Experimentally, RbCl (Fm-3m) has a linear thermal expansion coefficient of 35.3 10⁻⁶/K (NaCl structure, 283 K, dilatometer), a Grüneisen parameter of 1.629 (rock salt, 298 K), a heat capacity of 52.4 J/(mol K) (298.15 K, evaluated compilation) and a standard entropy of 95.9 J/(mol K) (298.15 K, evaluated compilation). rock salt rubidium chloride (RbCl) (space group Fm-3m) was studied in PET-OMAD-S (machine-learned potential), where its mean linear expansion coefficient α at 300 K equals 37.81 ×10⁻⁶ K⁻¹, its mean Gruneisen parameter ⟨γ⟩ (300 K) equals 1.581, its isobaric heat capacity Cp at T = 300 K equals 51.66 J/(mol K) and its absolute entropy at 298.15 K equals 95.96 J/(mol K).
L12 CuPd3 was studied in PET-OMAD-S (machine-learned potential), where its mean linear expansion coefficient α at 300 K equals 12.39 ×10⁻⁶ K⁻¹, its mean Gruneisen parameter ⟨γ⟩ (300 K) equals 2.343, its isobaric heat capacity Cp at T = 300 K equals 97.44 J/(mol K) and its absolute entropy at 298.15 K equals 137.92 J/(mol K).
When SiO2 (P3221) is measured, the linear thermal expansion coefficient is 13.55 10⁻⁶/K (in the basal plane, at 293 K, from an analysis of published data). When SiO2 (amorphous, fused quartz fiber) is measured, the linear thermal expansion coefficient is 0.5 10⁻⁶/K. When SiO2 (low quartz, P3121) is measured, the linear thermal expansion coefficient is 14 10⁻⁶/K (along c, 273 to 833 K). When SiO2 (tridymite) is measured, the heat capacity is 44.4 J/(mol K) (298 K). When SiO2 (α) is measured, the standard entropy is 41.8 J/(mol K) (298.15 K). When SiO2 (α-quartz, P3121) is measured, the Grüneisen parameter is 0.67 (293 K). Within PET-OMAD-S (machine-learned potential), β-cristobalite silica (SiO2) (space group I-42d) (remark: doubtful: the k-mesh, or the interpolation on it, may be too coarse) is found to have a mean linear expansion coefficient α at 300 K of 13.31 ×10⁻⁶ K⁻¹, a linear thermal expansivity normal to the c-axis at 300 K of 18.57 ×10⁻⁶ K⁻¹, a c-axis coefficient of thermal expansion (CTE) at 300 K of 2.799 ×10⁻⁶ K⁻¹, a mean Gruneisen parameter ⟨γ⟩ (300 K) of 0.503, an isobaric heat capacity Cp at T = 300 K of 45.90 J/(mol K) and an absolute entropy at 298.15 K of 43.38 J/(mol K).
ordered AlSb0.25As0.75 (space group P-43m) was studied in DFT-PBEsol, where its mean linear expansion coefficient α at 300 K equals 4.005 ×10⁻⁶ K⁻¹, its mean Gruneisen parameter ⟨γ⟩ (300 K) equals 0.528, its isobaric heat capacity Cp at T = 300 K equals 44.68 J/(mol K), its absolute entropy at 298.15 K equals 58.44 J/(mol K) and its refractive index difference ne − no equals 0.000.
CaP2Pd2 (space group Fmmm) was studied in DFT-PBEsol, where its mean linear expansion coefficient α at 300 K equals 13.93 ×10⁻⁶ K⁻¹, its mean Gruneisen parameter ⟨γ⟩ (300 K) equals 2.228, its isobaric heat capacity Cp at T = 300 K equals 119.45 J/(mol K) and its absolute entropy at 298.15 K equals 161.00 J/(mol K).
Within PET-OMAD-S (machine-learned potential), B8MgTi3 (space group P6/mmm) is found to have a mean linear expansion coefficient α at 300 K of 6.811 ×10⁻⁶ K⁻¹, a mean Gruneisen parameter ⟨γ⟩ (300 K) of 1.438, an isobaric heat capacity Cp at T = 300 K of 181.1 J/(mol K) and an absolute entropy at 298.15 K of 117.36 J/(mol K).
ordered Mg3Sb0.5As1.5 (space group Cm) was studied in PET-OMAD-S (machine-learned potential), where its mean linear expansion coefficient α at 300 K equals 21.75 ×10⁻⁶ K⁻¹, its mean Gruneisen parameter ⟨γ⟩ (300 K) equals 1.809, its isobaric heat capacity Cp at T = 300 K equals 120.80 J/(mol K) and its absolute entropy at 298.15 K equals 170.35 J/(mol K).
In the lab, LiBr (Fm-3m) shows a linear thermal expansion coefficient of 49 10⁻⁶/K (rock-salt), a Grüneisen parameter of 1.834 (rock salt, 300 K), a heat capacity of 49 J/(mol K) (rock salt, 295 K) and a standard entropy of 74.27 J/(mol K) (298.15 K). rock salt lithium bromide (LiBr) was studied in PET-OMAD-S (machine-learned potential), where its mean linear expansion coefficient α at 300 K equals 38.45 ×10⁻⁶ K⁻¹, its mean Gruneisen parameter ⟨γ⟩ (300 K) equals 1.737, its isobaric heat capacity Cp at T = 300 K equals 49.98 J/(mol K) and its absolute entropy at 298.15 K equals 72.66 J/(mol K).